Ionization energy
- cesium: 3.89 eV
- barium: 5.21 eV
- lanthanum: 5.58 eV
- cerium: 5.54 eV
- praseodymium: 5.47 eV
- neodymium: 5.53 eV